Pd5B [Cm]; DFT-r2SCAN; C11 262 GPa; C12 120 GPa; C13 143 GPa; C22 306 GPa; C23 130 GPa; C33 243 GPa
Mo (110) deposited on IrP<sub>3</sub> (100); r2SCAN+rVV10 (remark: this method failed a lab check: work of separation); work of separation per unit area 3.76 J/m²
TaNbO<sub>4</sub> (201) [C2/m]; DFT-r2SCAN; surface formation energy 0.81 J/m²
GaAl<sub>5</sub>P<sub>6</sub> (11-20) [P31m]; r2SCAN+rVV10; surface formation energy 1.02 J/m²
HfTiMnIr [P4mm]; DFT-PBEsol; softest optical mode frequency at q = 0 (negative if unstable) 116.3 cm-1
ScAgSSe [R-3m]; DFT-PBEsol; theoretical direct band gap 1.485 eV
CoAuO<sub>2</sub> [R-3m]; DFT-HSE06; theoretical E<sub>g</sub> 1.38 eV
Li<sub>2</sub>SrNpBr<sub>8</sub> [P-1]; r2SCAN+rVV10; energy above the ground-state hull 53 meV per atom; cohesive energy per atom 3.65 eV per atom; ρ 4.26 g/cm3; energy of formation including the spin-orbit interaction -1.820 eV per atom
Au12In3Ga [P4/mmm]; DFT-r2SCAN; Au 5d orbital occupancy per atom 9.7; E<sub>F</sub>-referenced center of mass of the occupied Au 5d partial DOS -4.75 eV; In 5s orbital occupancy per atom 1.3; E<sub>F</sub>-referenced center of mass of the occupied In 5s partial DOS -6.29 eV; In 5p orbital occupancy per atom 2.4; E<sub>F</sub>-referenced center of mass of the occupied In 5p partial DOS -4.31 eV
RaHCl<sub>3</sub> [P2<sub>1</sub>/c]; r2SCAN+rVV10; energy above the ground-state hull 43 meV per atom; cohesive energy per atom 3.58 eV per atom; ρ 4.06 g/cm3; energy of formation including the spin-orbit interaction -1.990 eV per atom
Ba<sub>3</sub>Cr<sub>2</sub>TaO<sub>9</sub> [Ama2]; r2SCAN+U; hole effective mass along c 3.0 m₀; m*<sub>h</sub>,b 3.2 m₀
Mg<sub>5</sub>SeS<sub>4</sub> [I4/mmm], F<sub>S</sub> defect, at (0, 0, 0.1) on a 4e lattice site; r2SCAN with HSE06 band edges; number of unpaired electrons (q = +1) 0.00; number of unpaired electrons (q = 0) 1
LaOS [Cmce]; DFT-r2SCAN; energy above the ground-state hull 0.0 meV per atom; cohesive energy per atom 6.14 eV per atom; ρ 5.29 g/cm3
ZrTa<sub>2</sub>SnSe<sub>8</sub> [P2/m], -1% strain applied along the [010] axis; r2SCAN+rVV10; lattice parameter along the a axis 8.933 Å; unit cell dimension b 3.622 Å; lattice constant c 9.125 Å; ρ 6.784 g/cm3; mean nearest-neighbor separation 2.607 Å; shortest Zr nearest-neighbour distance 2.670 Å
CuBiO3 [P21/c], (001) surface, 8.4 Å film; PBEsol+U; surface ionization potential (IP) 5.62 eV
HfFeAs [P4/nmm]; DFT-r2SCAN; D(E<sub>F</sub>) 0.31 per eV per atom
Cu<sub>3</sub>Zn<sub>4</sub>Ga [Pmma]; DFT-r2SCAN; D(E<sub>F</sub>) 0.22 per eV per atom
Ra<sub>2</sub>PoBr<sub>2</sub> [P-3m1]; r2SCAN+rVV10; energy above the ground-state hull 27 meV per atom; cohesive energy per atom 3.93 eV per atom; ρ 6.21 g/cm3; energy of formation including the spin-orbit interaction -2.141 eV per atom
Cu<sub>8</sub>Co<sub>7</sub>AlO<sub>16</sub> [R-3m]; r2SCAN+U; elastic shear modulus 75 GPa; tensile modulus 201 GPa
MoPt<sub>2</sub> [Immm], 8 GPa; HSE12s; mean atomic volume 14.4 Å^3/atom [measured: MoPt2 (Immm) at ambient pressure: volume 14.77 Å³/atom (diffraction)]
Rb<sub>2</sub>W<sub>3</sub>O<sub>9</sub>(TeO<sub>3</sub>) [P31c]; DFT-r2SCAN; B<sub>0</sub> 58 GPa
AgNaSn<sub>2</sub>F<sub>6</sub> [R3]; DFT-r2SCAN; softest optical mode frequency at q = 0 (negative if unstable) 66.13 cm-1
K2AuH [R-3m]; WC; mean atomic volume 27.9 Å^3/atom
InGaO<sub>3</sub> [R-3], Ga<sub>i</sub> defect; r2SCAN with HSE06 band edges (remark: further charges may be stable); (+2/+3) CTL above the VBM 3.27 eV; (+2/+3) CTL below the CBM 0.15 eV; (+1/+2) CTL above the VBM 3.35 eV; (+1/+2) CTL below the CBM 0.07 eV; (0/+1) CTL above the VBM 3.40 eV; donor ionization energy (0/+1) 0.02 eV